First-principles data

crystal, symmetry, system, observed, theory, remark, result
Sr2Eu2As2O, I4/mmm, -, -, r²SCAN+rVV10, -, calculated VBM–CBM gap 0.00 eV
cubic Ti₃AlC(110)/rhombohedral CaSnO₃(011̄2), -, -, -, r²SCAN+rVV10 with HSE06 band edges, this method failed a lab check: a barrier's change between two metals on one substrate, n-type SBH 0.41 eV; p-type SBH 4.39 eV
rubidium tellurite, "P321, trigonal", +0.75% biaxial strain in the (0001) plane, unstrained Rb2TeO3 (C2/m): volume 22.73 Å³/atom (diffraction), PBEsol, -, mean atomic volume 22.9 Å3/atom
clinopyroxene LiCrGe₂O₆, "P2₁/c, monoclinic", -, -, rev-vdW-DF2, -, bulk modulus B 106 GPa
AlSn₃C₃N, "Pm, monoclinic", -, -, r2SCAN, -, wavenumber of the lowest-lying optical phonon at the Brillouin zone centre (negative if imaginary) 102.1 cm⁻¹
ordered Mg₀.₇₅Zn₀.₂₅O, "Cm, monoclinic", "Zn 2p photoelectron line, reference: zinc, in space group 194", -, r2SCAN, -, VBM-referenced binding energy (BE) 1019.51 eV; BE shift -2.29 eV; initial-state BE shift -4.62 eV; core-level shift due to final-state effects 2.34 eV
Ni₂PdCu, "P4/mmm, tetragonal", -, -, r2SCAN, -, interband imaginary permittivity ε″ at 3 eV 11; interband imaginary permittivity ε″ at 5 eV 5.1
Nb₅Ni₄P₄, "I4/m, tetragonal", -, -, r2SCAN, -, maximum phonon energy 54 meV
MgIn₄Sn₅, "P4/mmm, tetragonal", -, -, r2SCAN, -, width of the hyperbolic frequency range 0.00 eV; average interband ε₂ between 800 and 2500 nm 54
Rb₂KPaSe₄, "P2/m, monoclinic", -, -, HSE06, -, calculated smallest direct gap 2.49 eV; calculated E_gap with SO coupling 2.00 eV; calculated Eg^dir (with SOC) 2.29 eV
Rb₂CuTaSe₄, "Fddd, orthorhombic", Ti_Ta defect, -, r²SCAN+rVV10 with HSE06 band edges, further charges may be stable, E(0/-1) - E_VBM 0.96 eV; E_CBM - E(0/-1) 1.95 eV
Cd₃O₂S, "Cc, monoclinic", N_S defect, -, r²SCAN with HSE06 band edges, further charges may be stable, number of unpaired electrons (q = 0) 1